Simulation summary

At the r²SCAN+rVV10 shifted to the HSE06 gap level, galenobismutite (PbBi2S4) shows a theoretical absorption onset relative to the band gap of 0.38 eV, a threshold energy for direct absorption of 10 per micrometer of 2.28 eV, a 589 nm absorption coefficient due to k-conserving transitions of 3.2 per μm and a limiting efficiency of a 0.5-micrometre-thick solar cell based on the direct absorption spectrum of 19.6 %. At the r2SCAN level, Gd2Ge2O7 [P1] shows a second-order elastic constant C44 of 54.4 GPa, a second-order elastic constant C55 of 33.8 GPa, a second-order elastic constant C66 of 40.2 GPa, a second-order elastic constant C14 of -16.1 GPa, a second-order elastic constant C15 of 5.1 GPa and a second-order elastic constant C16 of -13.6 GPa. At the r²SCAN + spin-orbit coupling level, Rh2CrSi [I4/mmm] shows a MAE per unit volume of -2.70 MJ/m³ and a magneto-crystalline anisotropy energy E_MCA of -0.88 meV per magnetic atom. At the r²SCAN+rVV10 level, Rb2HgAuI6 [C2/m] shows an energy above the hull (EAH) of 41 meV per atom, a cohesive energy of the solid of 2.28 eV/atom, a D_calc of 5.38 g/cm3 and a DFT+SOC formation energy of -0.776 eV/atom. According to r2SCAN, La2Ni15Au2 [R-3m] has a theoretical energy gap of 0.00 eV. According to HSE06, substitutional sodium on the silver site (Na(Ag)) in Ag2SO3 [P2_1/c] (4e site (0.07, 0.02, 0.2)) (remark: further charges may be stable) has a (0/−2) transition level above the valence band of 3.06 eV and a (0/−2) transition level below the conduction band of 0.45 eV. According to r2SCAN, Mg4Au2Zn [R-3m] has an unscreened plasma energy of the conduction electrons of 6.46 eV, a minimum Drude plasma frequency over polarization directions of 5.89 eV, a lowest bulk plasmon energy of 9.25 eV, a LSPR quality factor −ε′/ε″ (λ = 633 nm) of 0.70, a percentage of solar radiation absorbed by an opaque slab of 22 % and a luminous transmittance of a 10 nm thick film of 18 %. At the HSE06 level, RuAl6Si2 [P-62m] shows a theoretical energy gap of 0.00 eV. Experimentally, Si0.5Ge0.5 (diamond-type random alloy, Fd-3m) has a highest zone-centre phonon of 490 cm⁻¹ (film, 300 K, Raman scattering). According to HSE06, zinc-blende SiGe (+0.75% strain applied along the [110] axis) (remark: without LO-TO splitting) has a top zone-centre optical mode of 422 cm-1. At the r2SCAN level, Ca2InSi2 [Cmmm] shows a calcium electric field gradient (V_zz) of -1.14 ×10²¹ V/m², a η_Q(Ca) of 0.55, an absolute value of eQV_zz/h at the calcium nucleus of 1.12 MHz, a frequency of the uppermost Ca NQR line of 0.234 MHz, an indium electric field gradient (V_zz) of -4.83 ×10²¹ V/m² and a η_Q(In) of 0.51. At the r2SCAN level, Pr2MoC2 [P4_2/mnm] (remark: metallic, and in good metals electrons carry most of the heat) shows a κ_el at 300 K from the Wiedemann–Franz relation of 6.5 W/(m K), a B/G ratio of 1.92, a P-wave velocity V_P of 5.34 km/s, a transverse sound velocity of 2.96 km/s, an average speed of sound of 3.30 km/s, a θ_D of 375 K and a lower limit of lattice thermal conductivity of 0.91 W/(m K). At the r2SCAN level, Ni3Pd3Pt [R-3] shows a total DOS at the Fermi energy calculated with SOC of 0.96 per eV per atom. At the r²SCAN+rVV10 level, the (0001) surface of Pt2Se3 [R-3m] (ending in Se over Pt, Se and Se) shows a change in distance of the outermost Se atoms from the slab midplane on relaxation of 0.03 Å. According to r²SCAN+rVV10, CdSbO2F [P2_1/c] has a cell volume per atom of 17.6 A^3/atom. At the r2SCAN level, a (104)-oriented surface of LiNi4Al3 [P4/mmm] (spin-restricted) shows a vacuum work function of 4.51 eV. At the r²SCAN+rVV10 level, Cs2K2BeP2 [R-3m] shows a formation energy of -0.51 eV/atom. At the Boltzmann equation in r²SCAN+U level, RaMn2O(AsO4)2 [C2] (remark: without scattering by spins) shows a r2SCAN+U Boltzmann-transport phonon thermal conductivity anisotropy factor (highest/lowest direction) at T = 300 K of 1.89, a lattice thermal conductivity along the least conductive direction at 300 K (BTE, r2SCAN+U) of 1.94 W/(m K) and an average κ_lat (r2SCAN+U, 300 K) of 2.67 W/(m K). According to r2SCAN, La3PdGa3 [C2/m] has an ω_p of 1.99 eV, a √⟨v_F²⟩ of 2.42 ×10⁵ m/s, a ρ·λ of 33.8 ×10⁻¹⁶ Ω m², an ω_p,min of 1.42 eV, a maximum Drude plasma frequency of 2.50 eV and a product of resistivity and electron mean free path along the most favourable axis of 22.8 ×10⁻¹⁶ Ω m². According to r2SCAN, MgTiIn2 [P4/mmm] has an absorptive part ε_2 of the interband dielectric function averaged from 800 to 2500 nm of 28. At the PBEsol level, a (100)-oriented surface of WVO4 [Pmn2_1] (7.0 Å thick film) (remark: doubtful) shows a D(E) averaged from about 0.2 eV below to about 0.2 eV above E_F of 0.451 states/eV per atom, a spin polarization ratio near the Fermi energy of 19.57 % and a largest local magnetic moment (spin contribution) of 1.074 μB. According to r2SCAN, ZrTiRh [Imma] has a formation energy of -0.67 eV/atom. According to r²SCAN with HSE06 band edges, YPt2 on AlGaN2(0001) (remark: this method failed its lab check) has a Schottky barrier height for electrons of 2.90 eV and a Schottky barrier height for holes of 1.29 eV. In the lab, Zn0.5Mn0.5Se (alloy, wurtzite, P63mc) shows a density of 4.7869 g/cm³ (X-ray density, X-ray diffraction). According to r2SCAN, ZnMnSe2 [P3m1] has an energy above the hull (EAH) of 15 meV per atom, a cohesive energy of the solid of 3.32 eV/atom and a D_calc of 4.83 g/cm3. According to r2SCAN, Ba2Mg4In3Ga [P-4m2] has an imaginary part of the dielectric constant due to interband transitions at 0.5 eV of 53, an imaginary part of the dielectric constant due to interband transitions at 0.75 eV of 40, an imaginary part of the dielectric constant due to interband transitions at 1 eV of 24, an imaginary part of the dielectric constant due to interband transitions at 1.25 eV of 12, an imaginary part of the dielectric constant due to interband transitions at 1.5 eV of 9.0 and an imaginary part of the dielectric constant due to interband transitions at 2 eV of 13. According to r²SCAN with HSE06 band edges, Cr on Mg's site in Mg2TaN3 [C2/m] (site 2d at 0 0.5 0.5) (remark: further charges may be stable) has an unpaired electron count at charge +4 of 0.00, an unpaired electron count at charge +3 of 1, an unpaired electron count at charge +2 of 2 and an unpaired electron count at charge +1 of 3. At the r²SCAN with HSE06 band edges level, N on O's site in Ga3AlO6 [P-1] (site 2i at 0.45 0.35 0.94, in the growth that favours it most) (remark: further charges may be stable) shows a formation energy (charge 0, Fermi level at VBM) of 3.06 eV and a formation energy (charge -1, Fermi level at VBM) of 4.99 eV. At the r²SCAN + spin-orbit coupling level, electrons in TaB [Cmcm] (remark: The undoped crystal's own electrons and holes change the coefficient by 10 μV/K or more up to 10²¹ per cm³ at 300 K, up to 10²¹ at 600 K and up to 10²¹ at 900 K, and the second set's often at heavier doping and lower temperature too. Those values hang on the overlap, and on giving electrons and holes the same relaxation time. r2SCAN can close a real gap. HSE06 gives these bands no gap) shows a peak thermoelectric power factor per relaxation time at 300 K of 7.5 ×10¹⁰ W/(m K² s), a peak thermoelectric power factor per relaxation time at 600 K of 26 ×10¹⁰ W/(m K² s) and a peak thermoelectric power factor per relaxation time at 900 K of 48 ×10¹⁰ W/(m K² s). At the r2SCAN level, Ca2Pt3Ga5 [Ibam] shows a CIELAB lightness L* of 77, an a* value of 2, a CIE b* of 8 and a C* of 8. At the r²SCAN+rVV10 level, P-3m1 Zr5Te6(10-11) on Fm-3m LaP(100) (remark: this method failed a lab check: work of separation) shows an interfacial work of separation of 0.603 J m⁻². At the r²SCAN+rVV10 shifted to the HSE06 gap level, EuSn2I6 [R-3m] shows a long-wavelength index of refraction of 2.23, an electronic dielectric constant of 4.99, a refractive index at a wavelength of 589 nm of 2.35, a long-wavelength birefringence of 0.070, a birefringence at 589 nm of 0.096 and a threshold energy for direct absorption of 1 per micrometer of 2.68 eV. According to r²SCAN+U, ScVSbO6 [C2/c] has a net magnetic moment μ of 0.11 μB/atom. According to r²SCAN+rVV10, RbHgGa2I8 [P-3] has an effective mass of electrons of 0.49 m_e.